BeO (space group F-43m), electrons by r2SCAN + spin-orbit coupling → (S²σ/τ)_max at T = 300 K 9.2 ×10¹⁰ W/(m K² s), (S²σ/τ)_max at T = 600 K 26 ×10¹⁰ W/(m K² s), (S²σ/τ)_max at T = 900 K 47 ×10¹⁰ W/(m K² s)
Mn₂Br₃F (space group C2/m) by r2SCAN+U+rVV10 → hull distance 47 meV atom⁻¹, ρ_calc 3.90 g/cm^3
AgYBaTe₂Se (space group Cmcm) by r2SCAN+rVV10 → a-axis electron effective mass 0.33 m_0, effective electron mass in the b direction 0.69 m_0, m_e* along c 0.89 m_0
rock-salt ZrC (space group Fm-3m), -1% uniaxial strain along [111] by HSEsol → cell volume per atom 12.6 A^3/atom; vs lab value: unstrained ZrC (Fm-3m): volume 12.98 Å³/atom (298 K, diffraction)
InAgCu (space group Ima2) by r2SCAN meta-GGA → unscreened Drude plasma energy 6.06 eV, lowest unscreened intraband plasma energy over electric-field directions 4.91 eV, first (lowest) plasmon energy 10.62 eV, localised surface plasmon Q factor (−ε_1/ε_2) for 633 nm light 0.87, percentage of solar radiation absorbed by an opaque slab 25 %, luminous transmittance T_lum for a 10 nm thin film 17 %
Ba2NiWO6 (space group Fm-3m) by r2SCANh (remark: in its own antiferromagnetic order) → magnetic moment 0.00 μ_B/atom
AuVHf₂ (space group P4/mmm) by GGA-PBEsol (remark: without LO-TO splitting) → ω_max(Γ) 234 cm^-1
Mn₃.₇₅Sc₁.₂₅Ge₃ (space group P6₃/mcm), random mixed crystal by r2SCAN meta-GGA → ΔE_mix 39.8 meV atom⁻¹, regular-solution interaction parameter 0.339 eV per shared site, net spin magnetic moment per atom 1.60 μ_B/atom, ρ_calc 6.17 g/cm^3, (V − V_Vegard)/V_Vegard 4.9 %
In₃CuMg₆ (space group P2₁/m) by r2SCAN meta-GGA → Cu-site V_zz 1.09 ×10²¹ V/m², asymmetry parameter of the electric field gradient at Cu 0.96, size of the Cu NMR quadrupolar coupling C_Q 5.80 MHz, highest NQR transition frequency for Cu 3.32 MHz
GaP on Si(001) with Pb incorporated on Si sites at the interface, 0.84×10¹⁴ per cm² by r2SCAN meta-GGA → segregation energy from bulk Si -0.08 eV, change in the band discontinuities (GaP minus silicon) 0.06 eV
Ga₃Co₂Zr (space group Cmcm) by r2SCAN meta-GGA → magnetic moment 0.00 μ_B/atom
CuIrSrBa (space group R3m) by r2SCAN+rVV10 → DOS at E_F with SOC 0.41 per eV per atom
BiSc4N3 (space group P63/mmc) by r2SCAN meta-GGA → average Bader volume per Bi atom 30.8 Å³, average Bader volume per Sc atom 9.9 Å³, average Bader volume per N atom 15.0 Å³
Ir₄Fe₃W₂ (space group C2/m) by r2SCAN meta-GGA → product of resistivity and electron mean free path along the least favourable axis 17.3 ×10⁻¹⁶ Ω m², degree of transport spin polarisation 1 %
Ta2NbMo5 (space group I4/mmm) by r2SCAN meta-GGA → DOS at E_F 0.50 per eV per atom
beta-cerium disulfide, at 300 K by r2SCAN meta-GGA → median mean free path of heat carriers 23 nm, median heat-carrier speed 2.5 km/s, median τ of heat-carrying phonons 8.9 ps
Sn₃La₁₀Te₃ (space group P-62m) by r2SCAN meta-GGA → Sn 5p PDOS per atom integrated over occupied states 3.0, centroid of the occupied Sn 5p PDOS (E_F = 0) -1.57 eV, Te 5s PDOS per atom integrated over occupied states 1.6, centroid of the occupied Te 5s PDOS (E_F = 0) -12.07 eV, Te 5p PDOS per atom integrated over occupied states 4.3, centroid of the occupied Te 5p PDOS (E_F = 0) -3.95 eV
AgGa(SeO4)2 (space group C2/m) by r2SCAN + spin-orbit coupling → SOC-induced valence-band spin splitting 0.00 meV, valence-band spin-splitting strength α_v 0.00 eV Å, magnitude of the conduction-band spin splitting 0.00 meV, SOC-induced spin-splitting parameter α (conduction band) 0.00 eV Å
wurtzite zinc monoxide (space group P6₃mc), N(O)–N(O) by HSE06 hybrid DFT → metastable transition level ε(2+/+) measured from the VBM 1.82 eV, metastable transition level ε(2+/+) measured down from the CBM 0.71 eV, metastable transition level ε(+/0) measured from the VBM 2.43 eV, metastable transition level ε(+/0) measured down from the CBM 0.10 eV, metastable transition level ε(0/-) measured from the VBM 1.16 eV, metastable transition level ε(0/-) measured down from the CBM 1.37 eV
C16H12N2 (space group P21/c) by r2SCAN+rVV10 → hull distance 139 meV atom⁻¹, E_coh 5.39 eV atom⁻¹, ρ_calc 1.48 g/cm^3
SrLaO2(O2) (space group Cm), (001) surface by r2SCAN meta-GGA (remark: may be polar) → specific surface energy 0.53 J m⁻²
SnSr₃O₄ (space group P2₁/m) by r2SCAN meta-GGA → magnetic moment 0.00 μ_B/atom
Fd-3m LuIr2(111) on Pnnm RuAs2(010) by r2SCAN+rVV10 → shortest nearest-neighbor distance across the interface 2.48 angstrom, potential step due to the interface dipole -0.92 eV
anti-K2NiF4-type Ca₄As₂O, electron carriers by r2SCAN + spin-orbit coupling → (S²σ/τ)_max at T = 300 K 2.9 ×10¹⁰ W/(m K² s), (S²σ/τ)_max at T = 600 K 7.8 ×10¹⁰ W/(m K² s), (S²σ/τ)_max at T = 900 K 14 ×10¹⁰ W/(m K² s)
Bi2Se2S (space group R-3m), (0001) surface by r2SCAN+rVV10 → surface ionization potential 5.91 eV
ordered Cd₀.₅Zn₀.₅Se₀.₅Te₀.₅ (space group R3m), neutral Vac(Se), 28-atom cell by HSE06 hybrid DFT → calculated width of the largest electronic gap close to E_F 1.443 eV, calculated HOMO-LUMO gap 1.443 eV
VTaCuS₄ (space group Imma) by r2SCAN meta-GGA → average Bader volume per Cu atom 13.3 Å³, average Bader volume per Ta atom 12.3 Å³, average Bader volume per V atom 10.1 Å³, average Bader volume per S atom 22.4 Å³
Ba₃Si₆O₁₂N₂ (space group P-3) by r2SCAN meta-GGA → pressure coefficient of the highest-frequency mode 1.6 cm-1/GPa, Grüneisen parameter of the highest-frequency mode 0.12, minimum mode Grüneisen parameter for frequencies at or above 50 cm-1 -0.1, B_0 75 GPa
La3Al2Ge4 (space group C2/m) by r2SCAN meta-GGA → elastic modulus c46 18.6 GPa
Sr3Sc(BO3)3 (space group R-3), at 600 K by r2SCAN meta-GGA → intragrain lattice thermal conductivity along a for a grain size of 100 nm 1.1 W/(m·K), b-axis lattice thermal conductivity of a single 100 nm grain 1.1 W/(m·K), lattice contribution to the thermal conductivity along c within one grain of size 100 nm 1.4 W/(m·K)
ordered Mg₀.₂₅Zn₀.₇₅S (space group P-43m) by r2SCAN+rVV10 → r2SCAN-BTE κ_l ∥ a at 300 K 20.88 W/(m·K), κ_lat,b (300 K, BTE, r2SCAN) 20.88 W/(m·K), c-axis κ_lat at 300 K from first-principles Boltzmann transport (r²SCAN) 20.88 W/(m·K), κ-weighted median phonon MFP (r2SCAN, BTE, 300 K) 283.7 nm, isotopically pure average lattice thermal conductivity at 300 K (r2SCAN, BTE) 21.85 W/(m·K), fractional four-phonon contribution to the inverse lifetime of heat-carrying phonons at 300 K from Boltzmann transport theory at the r2SCAN level 13.7 %
BaB2S6 (space group Cmce), at 600 K by r2SCAN meta-GGA → κ_ph ∥ a 1.4 W/(m·K), lattice thermal conductivity along the b axis 1.2 W/(m·K), κ_L along c 0.41 W/(m·K)